Calculated properties

W(110)–1L-Bi2Te3 interface by r²SCAN+rVV10 (remark: the sheet didn't stay whole) -> work of adhesion W_adh for rigid separation 4.148 J/m2, interface distance d 2.151 angstrom, contact work function 4.996 eV, vacuum-level shift ΔE_vac upon sheet adsorption 0.002 eV
tetragonal Li3WRh4 (space group I4/mmm) by r2SCAN meta-GGA -> formation energy per atom -0.22 eV/atom
triclinic MgMn5Cr(PO4)6 (space group P1) by r²SCAN+U -> depth of the opposite-spin VBM below the overall VBM 0.06 eV, absolute difference between majority- and minority-spin CBM energies 0.21 eV
tetragonal Hf2RuPdBi2 (space group I-42d), O-on-Bi substitution (OBi) by r²SCAN with HSE06 band edges -> unpaired electron count at charge -1 0.00, unpaired electron count at charge -2 1
orthorhombic C12H8Br2CoN4 (space group Pnnm) by HSE06 hybrid DFT -> calculated energy band gap 2.64 eV
rhombohedral NaCa3RuO6 (space group R-3c), double counting: following, bands: pbesol, kelvin: 600 by PBEsol+DMFT at 600 K -> smaller of the magnetic-ion shares of the valence and conduction band edge states in DMFT, taken as 0 when no gap exists or a wide band sets it 50 %
monoclinic BaAg2IrF8 (space group P2/m) by r2SCAN meta-GGA -> electron band mass 32.00 m_0
tetragonal Sr2Pd3CuSn4 (space group P-4m2) by r2SCAN meta-GGA -> average volume per atom 23.0 Å³/atom
LaEuGa3O7 (space group Cmm2) by r2SCAN meta-GGA -> magnitude of CQ(Eu) 388 MHz, highest zero-field quadrupole resonance frequency of the Eu nuclei 115 MHz
orthorhombic Er3B5O12 (space group Pmna) by HSE06 hybrid DFT (remark: 4f levels left out) -> calculated energy band gap 7.11 eV
CeMnPuO6 (space group P42nm) by r²SCAN+U -> electron band mass 36.00 m_0
orthorhombic AuGe3Te4 (space group Imm2) by r²SCAN+rVV10 -> calculated energy band gap 0.00 eV
cubic Cs2NaAlF6 (space group Fm-3m) by r2SCAN meta-GGA -> average volume per atom 15.8 Å³/atom [expt.: Cs2NaAlF6 (R-3m): volume 16.46 Å³/atom (diffraction)]
rhombohedral Zr2Al4C5 (0001) surface (space group R-3m) by r2SCAN meta-GGA -> E_vac − EF 4.26 eV
tetragonal BaSrPF (space group P4/nmm) by DFT-LDA (remark: doubtful: it includes the strain energy of another functional's geometry) -> formation energy per atom -2.09 eV/atom
monoclinic YMn4B4 (space group P2/c) by r2SCAN meta-GGA -> elastic constant C46 7.1 GPa
monoclinic KZn(BH4)Cl2 (space group P2_1/m), n-type carriers by r²SCAN + SOC -> Seebeck coefficient at 600 K and a carrier concentration of 1e+18 cm⁻³ -527 uV/K, Seebeck coefficient at 600 K and a carrier concentration of 1e+19 cm⁻³ -331 uV/K, Seebeck coefficient at 600 K and a carrier concentration of 1e+20 cm⁻³ -151 uV/K, Seebeck coefficient at 600 K and a carrier concentration of 1e+21 cm⁻³ -55 uV/K
tetragonal ZrMoO4 (space group I4_1/amd) by the RPA on the spins' coupling (on r²SCAN+U's orbitals) (remark: too small to rank the orders) -> energy of antiparallel relative to parallel spins in the random phase approximation -1 meV per magnetic atom
orthorhombic Y3Sn5Bi2 (space group Cmmm) by r²SCAN+rVV10 -> rigidity modulus 27.8 GPa, E-modulus 72.8 GPa, lateral contraction ratio ν 0.31, density 7.90 g/cm3, modulus of hydrostatic compression 62.2 GPa, universal anisotropy index (5G_V/GR + KV/KR − 6) 0.74
cubic Mg6SnO8 (space group Fm-3m), +0.75% biaxial strain in the (001) plane by r²SCAN0 -> calculated direct gap Eg,dir 6.723 eV
monoclinic InSnF3 (space group Cm) by r²SCAN and r²SCAN+rVV10 -> high-frequency dielectric constant ε∞ 4.31, lattice contribution to the static dielectric constant 15.8, optical index n 2.08, birefringence 0.112, R (below Eg) 0.122, electronic polarisability 12.0 Å³ per formula unit
KHg2ZnF8 (space group P-1) by r2SCAN meta-GGA -> average volume per atom 15.3 Å³/atom
orthorhombic GeTe (space group Cmcm) by r²SCAN+rVV10 -> Ge–Te nearest-neighbor distance 2.70 angstrom
orthorhombic Al5O3N3 (space group Pmm2), holes by r²SCAN + SOC -> Seebeck coefficient at 600 K and a carrier concentration of 1e+18 cm⁻³ 758 uV/K, Seebeck coefficient at 600 K and a carrier concentration of 1e+19 cm⁻³ 560 uV/K, Seebeck coefficient at 600 K and a carrier concentration of 1e+20 cm⁻³ 360 uV/K, Seebeck coefficient at 600 K and a carrier concentration of 1e+21 cm⁻³ 153 uV/K
tetragonal Ni6Zn2CN (space group P4/mmm) by r2SCAN meta-GGA -> highest zero-field quadrupole resonance frequency of the N nuclei 0.163 MHz
rhombohedral HgHfF6 (space group R-3) by DFT (PBEsol) -> elastic stiffness constant C33 20.63 GPa, elastic stiffness constant C44 10.84 GPa, polycrystalline transverse sound velocity 1.138 km s⁻¹, elastic-constant Debye temperature TD 139.2 K
NaGaO2 (space group Pna21), Ga on Na's site by r²SCAN with HSE06 band edges (remark: further charges may be stable) -> 300 K emission peak width (FWHM) for capture of a VBM hole by the +1 charge state 0.56 eV
orthorhombic Ta2NiSe5 (space group Cmcm) by r²SCAN+rVV10 -> magnitude of CQ(Ta) 627 MHz, highest zero-field quadrupole resonance frequency of the Ta nuclei 131 MHz
orthorhombic ordered Cd0.5Zn0.5O (space group Pna2_1), F-on-O substitution (FO), site 4a at 0.06 0.61 0.36, in the growth that favours it most by r²SCAN with HSE06 band edges (remark: further charges may be stable; Its formation energy is below zero at every Fermi level, so either the crystal takes up this defect in bulk, or a competing phase that would limit it isn't listed) -> E_form at the VBM (q = +1) -1.66 eV
chalcopyrite CuBSe2 (space group I-42d), -3% biaxial strain in the (001) plane by SOGGA11 -> calculated direct gap Eg,dir 1.315 eV
hexagonal InW3Te3 (space group P6_3/m) by r²SCAN+rVV10 -> interband imaginary permittivity ε″ at 3 eV 18, interband imaginary permittivity ε″ at 5 eV 15
tetragonal La2NiO4 (space group I4/mmm), neutral O vacancy (VO), site 4c at 0 0.5 0, O-rich by r²SCAN+U (remark: Another defect let the crystal relax to a form that is 4 meV per atom lower, so the crystal is unstable at 0 K, and these numbers are for the undistorted form) -> ΔEf 4.95 eV